Ti$_3$Pd$_5$ (No. 123) / r²SCAN / 450 nm reflectance: 49 % / 550 nm reflectance: 51 % / 633 nm reflectance: 47 % / 650 nm reflectance: 46 %
Cs$_2$KTlCl$_4$ (No. 10) / r2SCAN+rVV10 / mean atomic volume: 36.0 Å³/atom
SrSeO$_3$ (No. 1) / r2SCAN shifted to the HSE06 gap / refractive index in the long-wavelength limit: 1.64 / optical dielectric constant: 2.70 / refractive index at a wavelength of 589 nm: 1.66 / long-wavelength refractive-index anisotropy: 0.056 / birefringence at 589 nm: 0.060 / Abbe number (ν$_d$): 43
RbTlI$_2$ (No. 160) / PBEsol / lowest zone-center optical phonon frequency (negative if imaginary): 39.18 1/cm / ⟨ε$_∞$⟩: 4.053 / polarization-averaged long-wavelength refractive index: 2.013 / birefringence Δn (n$_e$ − n$_o$): -0.042
K2NaYb3S6 (C2/m) / r²SCAN / mean atomic volume: 24.4 Å³/atom
BaCuO$_2$ (No. 63) / r2SCAN+U / computed smallest valence-to-conduction band separation at the same k-point: 1.63 eV
PbTiO$_3$ (No. 160) / r²SCAN (remark: doubtful: two programs disagree under PBEsol; without LO-TO splitting) / ω$_{max}$(Γ): 585 1/cm; vs experiment: PbTiO3 (tetragonal perovskite, P4mm): highest zone-centre phonon 626.8 cm⁻¹ (ceramic, 300 K, unpolarised Raman)
V$_4$SbS$_8$ (No. 216) / r²SCAN / vanadium 3d occupation number per atom: 3.7 / DOS-weighted average of E − E$_F$ over occupied V 3d states: -2.32 eV / antimony 5s occupation number per atom: 1.7 / DOS-weighted average of E − E$_F$ over occupied Sb 5s states: -9.66 eV / antimony 5p occupation number per atom: 2.4 / sulfur 3p occupation number per atom: 4.6
CsSi(P$_2$O$_7$)F (No. 4), conduction-band electrons / HSE06+SOC / maximum S²σ/τ at 300 K: 3.0 ×10¹⁰ W/(m K² s) / maximum S²σ/τ at 600 K: 8.1 ×10¹⁰ W/(m K² s) / maximum S²σ/τ at 900 K: 14 ×10¹⁰ W/(m K² s)
TlPbI$_3$ (No. 63) / HSE06+D3 / heat of formation: -0.68 eV per atom
Sc2Fe3Si (Amm2) / r2SCAN+SOC / spin contribution to the magnetization: 0.69 T
Co$_3$GaAl$_2$ (No. 123) / r²SCAN (remark: without LO-TO splitting) / ω$_{max}$(Γ): 412 1/cm
NdBi$_2$O$_4$Br (No. 123), Br vacancy, at the chemical potential limit most favorable to the defect / r2SCAN with HSE06 band edges / defect formation energy E^f for a mid-gap Fermi level: -0.58 eV
Sc$_4$V$_2$O$_9$ (No. 165) / r2SCAN+U shifted to the HSE06 gap / ordinary index n$_o$ at 589 nm (E ⊥ c): 2.13 / refractive index for 589 nm light polarised parallel to the c-axis: 2.07
La$_3$PdSi$_2$ (No. 62) / r²SCAN / EFG V$_{zz}$ (Pd): 21.4 ×10²¹ V/m² / η$_Q$(Pd): 0.24 / size of the Pd NMR quadrupolar coupling C$_Q$: 341 MHz / highest Pd NQR frequency: 101 MHz
β-CuSCN (No. 186), As atom occupying a S lattice site / HSE06 / acceptor ionization energy (0/-): 1.21 eV / transition level ε(0/-) measured down from the CBM: 1.99 eV
KLiTiO3 (Cmcm) / r²SCAN / average net Bader charge per K atom: 0.83 e / average net Bader charge per Li atom: 0.91 e / average net Bader charge per Ti atom: 2.21 e / average net Bader charge per O atom: -1.32 e
SrPd$_2$AsP (No. 139) / r²SCAN / unscreened Drude plasma energy: 3.96 eV / minimum unscreened plasma energy over polarizations: 1.79 eV / lowest-energy plasmon: 14.93 eV / plasmonic figure of merit −ε′/ε″ at 633 nm: 0.19 / fraction of incident sunlight absorbed by an opaque specimen: 44 % / visible light transmittance of a 10 nm film: 41 %
LiLuP$_2$S$_6$ (No. 15) / r2SCAN+rVV10 shifted to the HSE06 gap / refractive index in the long-wavelength limit: 2.26 / optical dielectric constant: 5.12 / refractive index at a wavelength of 589 nm: 2.35 / long-wavelength refractive-index anisotropy: 0.144 / birefringence at 589 nm: 0.159 / Abbe number (ν$_d$): 19
CsSr$_3$Nb$_4$O$_{13}$ (No. 123) / r²SCAN / heat of formation: -3.09 eV per atom
ZrBi$_4$ (No. 121) / r2SCAN+rVV10 / size of the Bi NMR quadrupolar coupling C$_Q$: 829 MHz / highest Bi NQR frequency: 138 MHz
BaCoSiO4 (P63) / r2SCAN+U / net magnetization: 0.00 μB per atom
Tl$_3$GeTe$_3$ (No. 148) / r2SCAN+rVV10 / mean atomic volume: 33.3 Å³/atom
RbPu$_2$SbS$_8$ (No. 8) / r2SCAN+rVV10 shifted to the HSE06 gap / computed absorption edge offset above E$_g$: 0.19 eV / energy at which direct absorption first reaches 10 per micrometre: 1.88 eV / optical absorption coefficient for vertical transitions at a wavelength of 589 nm: 18 per μm / theoretical maximum power conversion efficiency of a 0.5 μm thick solar cell from direct absorption: 27.1 %